Calculated properties

Q: What does r²SCAN+U give for BaCoSi2O6 (space group C2/c)?
A: The theoretical direct gap E_g^dir is 2.71 eV.

Q: What does HSE06 hybrid DFT give for Li2CaSiO4 (space group I-42m)?
A: The theoretical direct gap E_g^dir is 7.73 eV.

Task: estimate the HSE06 hybrid DFT result for Cs3InF6 (space group Fm-3m).
Answer: theoretical direct gap E_g^dir 7.80 eV

Q: What does HSE06 hybrid DFT give for antifluorite K2PdCl6?
A: The theoretical direct gap E_g^dir is 2.17 eV.

Task: estimate the HSE06 hybrid DFT result for Cs3Au3Bi2 (space group R-3m).
Answer: theoretical direct gap E_g^dir 1.75 eV

Task: estimate the HSE06 hybrid DFT result for Ruddlesden–Popper Sr3Ti2O7.
Answer: theoretical direct gap E_g^dir 3.73 eV

Task: estimate the HSE06 hybrid DFT result for inverse perovskite LiBaF3.
Answer: theoretical direct gap E_g^dir 8.73 eV and calculated density 5.24 g/cm3
In experiments on it, the optical gap is 10.08 eV (single crystal, VUV absorption edge) and the density is 5.24 g/cm³ (single crystal).

Task: estimate the HSEsol result for Te2Cl (space group Pnma) (no spin).
Answer: theoretical direct gap E_g^dir 1.77 eV and calculated density 4.62 g/cm3
In experiments on Te2Cl (Pnma), the density is 5.08 g/cm³ (single crystal, X-ray density, X-ray diffraction).